CaGe (Cmcm) (+1.5% biaxial strain in the (001) plane) was studied in HSE, where its theoretical band gap equals 0.0 eV. intermetallic Sr2Ag5Ga3 (P-4m2) was studied in r²SCAN, where its absorption of a small sphere in water (400 to 700 nm) equals 23 μm²/μm³ and its absorption of a small sphere in water (700 to 1350 nm) equals 5.1 μm²/μm³. Within r2SCAN+rVV10, TlH2Br3 (C2/c) is found to have a hole mass (at 4° from the normal to the ab plane) of 1.9 m_e, a hole mass (along b) of 2.2 m_e and a hole mass (at 4° from a) of 4.7 m_e. FeCoB2 (iron cobalt boride) (P21/m) was studied in r²SCAN, where its theoretical band gap equals 0.0 eV. Na4Ca4As3P (P-43m) was studied in GGA-PBEsol, where its volume equals 27 Å³/atom. Within r²SCAN, Ta4InC2As (P-6m2) is found to have a bulk modulus of 197 GPa. Sc6WO12 (R-3) was studied in MACE-MPA-0 (machine-learned potential), where its volume equals 12 Å³/atom. When Sc6WO12 (R-3) is measured, the volume is 11.64 Å³/atom (diffraction). Within r2SCAN+U, ZnVP2O7 (P-1) is found to have an elastic constant (C11) of 206 GPa, an elastic constant (C12) of 108 GPa, an elastic constant (C13) of 112 GPa, an elastic constant (C22) of 244 GPa, an elastic constant (C23) of 64.4 GPa and an elastic constant (C33) of 173 GPa.